Calculated properties

PBEsol gives C1 Si2 Sr1 Ta2 in P4/mmm a bulk modulus of 145 GPa. r2SCAN+U gives Cr2 Li1 Mo3 O12 in P1̄ a bulk modulus of 76 GPa. PBEsol gives Ni1 Rh1 Si4 in R3̄m a bulk modulus of 169 GPa. r2SCAN+rVV10 predicts that Ca1 O3 Sn1 in Pnma has a bulk modulus of 170 GPa. In the lab, Ca1 O3 Sn1 (Pnma) shows a bulk modulus of 162.6 GPa (single crystal, single-crystal X-ray diffraction under pressure).